Calculated properties

Task: estimate the SevenNet-0 (machine-learned potential) result for Hf2Pd [I4/mmm] (+0.5% biaxial strain in the (001) plane).
Answer: V/N 19.6 Å3/atom
When unstrained Hf2Pd (I4/mmm) is measured, the volume is 19.48 Å³/atom (diffraction).

Task: estimate the DFT-r2SCAN result for TaOsP [Pnma].
Answer: volumetric mass density 15.70 g cm⁻³, formation energy ΔE_cp relative to the most competing phases 63 meV atom⁻¹, cohesive energy 7.11 eV atom⁻¹ and D(E_F) 0.21 per eV per atom

Task: estimate the DFT-r2SCAN result for Y2ScIrC4 [Immm].
Answer: volumetric mass density 7.27 g cm⁻³, formation energy ΔE_cp relative to the most competing phases 92 meV atom⁻¹, cohesive energy 6.73 eV atom⁻¹ and D(E_F) 0.35 per eV per atom

Q: What does DFT-HSE06 give for TlSe-type InTlSe₂?
A: The calculated smallest valence-to-conduction band gap at the same k-point is 1.244 eV.
In the lab, it shows a smallest direct gap of 1.36 eV (TlSe type, single crystal, forbidden direct transition fit, optical absorption).

Q: What does DFT-r2SCAN give for cubic perovskite CdRbF₃?
A: The net magnetic moment μ is 0.00 μ_B/atom.

Q: What does PBEsol+DMFT at 600 K with a fixed double counting, paramagnetic give for tetragonal manganese cobalt tin antimonide (Mn₂Co₄SnSb) [P4/mmm, no. 123] (double counting: fixed, kelvin: 600)?
A: The DMFT-calculated electronic gap of the paramagnet is 0.0 eV, the largest long-lived local moment along one axis in paramagnetic DMFT is 3.6 Bohr magnetons and the largest instantaneous local magnetic moment along one axis from DMFT is 3.72 Bohr magnetons.

Q: What does r2SCAN+rVV10 give for monoclinic thallium gold thorium telluride (Tl₂Au₂ThTe₄) [C2/m, no. 12]?
A: The E_form is -0.63 eV atom⁻¹.

Task: estimate the r2SCAN+rVV10 result for rhombohedral CrAuSeS [R3m, no. 160].
Answer: hole effective mass in the heaviest direction 0.61 m_0, energy separation to the next band at the valence band maximum 0.00 eV, closest approach in energy of the next band to the lowest conduction band in the vicinity of the CBM 0.57 eV and minimum splitting between the top two valence bands near the VBM 0.00 eV